Simulation summary

Formula	Space group	System	Functional	Remark	Result	experiment
La8IrSn2	C2/m	-	r2SCAN meta-GGA	-	resistivity times mean free path along worst axis 33.4 ×10⁻¹⁶ Ω m²; spin polarisation of current 3 %	-
SrC18	P-62m	-	r2SCAN+rVV10	-	plasma frequency 4.15 eV; rms Fermi velocity 7.24 ×10⁵ m/s; resistivity times mean free path 21.1 ×10⁻¹⁶ Ω m²; lowest plasma frequency 0.13 eV; highest plasma frequency 5.08 eV; resistivity times mean free path along best axis 14.1 ×10⁻¹⁶ Ω m²	-
Rb2PuAs2O6	P-3m1	-	r2SCAN+U	-	energy above hull 54 meV/atom; density 4.82 g/cm³	-
amorphous Ti40Nb11Bi8Te41 oxide	-	-	r2SCAN+rVV10	a learned potential made the glass; this method failed its lab check; its conductivities tend to be low	Allen-Feldman thermal conductivity at 300 K 0.667 W/(m K); thermal diffusivity at 300 K 0.302 mm²/s	-
Hf2SnGeO8	Cmmm	-	PET-MAD-S 1.6 (machine-learned potential)	-	lowest optical phonon at the zone centre (negative if imaginary) 78.53 cm⁻¹; mean lattice thermal conductivity at 300 K 21.72 W/(m K); mean lattice thermal conductivity at 300 K with a single isotope of each element 22.03 W/(m K)	-
Sr3Co2Ge7	Cmmm	-	r2SCAN meta-GGA	-	field gradient Vzz (Co) 3.31 ×10²¹ V/m²; field gradient's asymmetry (Co) 0.07; quadrupole coupling size (Co) 33.6 MHz; highest NQR line (Co) 7.20 MHz	-
rhombohedral Sb	-	+3% equibiaxial strain in (10-10), other strain components zero	HSE12s	without LO-TO splitting	top optical phonon 167 cm-1	unstrained Sb (A7 (Sb-I), R-3m): highest zone-centre phonon 149.8 cm⁻¹ (300 K, Raman spectroscopy)
MnPd2As(100) surface	Fm-3m	a half-occupied layer of MnAs termination above 2 Pd	r2SCAN meta-GGA	-	work function 4.52 eV	-